HSE06 hybrid DFT gives Sr3GaSb3 [P21/c] a calculated bandgap of 0.79 eV.
DFT (PBEsol) predicts that Co [Pm-3n, cubic] has an elastic stiffness constant C44 of 46.82 GPa, a largest single-site spin moment (m_max) of 1.746 μ_B, a ν (Hill average) of 0.351, a polycrystalline longitudinal elastic wave velocity v_l of 6.050 km s⁻¹, an isotropic aggregate V_S of 2.895 km s⁻¹ and a Debye temperature Θ_D from the average sound velocity of 440.9 K. In experiments on Co (P63/mmc), the Poisson's ratio is 0.32 (single crystal, Voigt-Reuss average of measured single-crystal constants), the longitudinal speed of sound is 5.73 km/s (298 K) and the transverse speed of sound is 3000 m/s, or 3 km/s. In experiments on Co (hexagonal, P63/mmc), the Debye temperature is 385 K (mean value). In experiments on Co (phase not stated), the ordered moment is 1.71 μB (for Co, spin moment, 3d plus 4s, neutron diffraction).
r2SCAN meta-GGA predicts that Hf7AuC5 [Cmcm, orthorhombic] has an orbital-resolved DOS at E_F for Hf 5d (eV⁻¹ per Hf atom) of 0.35, an orbital-resolved DOS at E_F for Au 5d (eV⁻¹ per Au atom) of 0.12 and an orbital-resolved DOS at E_F for C 2p (eV⁻¹ per C atom) of 0.086.
r²SCAN+rVV10 shifted to the HSE06 gap gives thiourea phase I (CH4N2S) a long-wavelength refractive index of 1.80, an electronic dielectric constant of 3.23, a 589 nm refractive index of 1.84, an optical anisotropy Δn in the long-wavelength limit of 0.204, a birefringence at 589 nm of 0.227 and a ν_d of 26.
HSE06 hybrid DFT gives the (011) surface of CaYCuSe3 [Cmcm] (ending in Cu over Se, from the bulk band edges) a surface electron affinity χ of 4.31 eV.
r²SCAN+rVV10 gives Ge3As2P [C2/m, monoclinic] a calculated density of 4.83 g/cc, an energy relative to the most stable decomposition products of 1 meV per atom and a cohesion energy of 3.68 eV per atom.
r²SCAN with hybrid band edges predicts that 4H-SiC covered by amorphous Ta0.6Hf0.4O2.3 (remark: a learned potential made the glass) has a hole barrier height of 2.147 eV.
r2SCAN meta-GGA predicts that Ca4Pd3 [C2/c, monoclinic] has a mean Ca Bader volume of 16.4 Å³ and a mean Pd Bader volume of 37.6 Å³.
r2SCAN meta-GGA predicts that SnPb5S3Te3 [Cm, monoclinic] has a median energy of optical transitions of 2.722 eV.
r2SCAN meta-GGA predicts that Cs2BiCu3F12 [R-3m, rhombohedral] has an average volume per atom of 16.1 Å³ per atom.
r2SCAN meta-GGA predicts that Sr2AgAl4Ge3 [P-4m2] has a L* of 78, an a* coordinate in CIELAB color space of 0.00, a b* value of -3 and a chroma in the CIE L*a*b* colour space of 3.
r²SCAN+rVV10 predicts that ScGaTe2 [R-3m, rhombohedral] has an elastic tensor component C11 of 76.2 GPa, an elastic tensor component C12 of 17.1 GPa, an elastic tensor component C13 of 23.4 GPa, an elastic tensor component C33 of 65.2 GPa, an elastic tensor component C44 of 43.0 GPa and an elastic tensor component C14 of 15.8 GPa.
r2SCAN meta-GGA gives Zr2CoGa2 [C2/m, monoclinic] a rigidity modulus of 63.6 GPa, a Young's modulus of 163 GPa, a Poisson's coefficient ν of 0.28, a calculated density of 7.32 g/cc, a bulk modulus (K) of 125 GPa and an A_U of 0.92.
DFT (PBEsol) predicts that TaNbO4 [I41] (remark: doubtful: the average over energy may be far from the value at the Fermi level itself, and can even change the other way) has a N(E) within ~0.4 eV of E_F of 0.178 states/eV per atom.
DFT (PBEsol) predicts that Al5P4As [Imm2, orthorhombic] has a frequency of the lowest Γ-point optical mode (negative values denote imaginary frequencies) of 86.81 cm^-1.
r2SCAN meta-GGA gives Sc2SnN [R-3m, rhombohedral] an elastic tensor component C11 of 230 GPa, an elastic tensor component C12 of 63.2 GPa, an elastic tensor component C13 of 55.7 GPa, an elastic tensor component C33 of 233 GPa, an elastic tensor component C44 of 64.1 GPa and an elastic tensor component C14 of 13.1 GPa.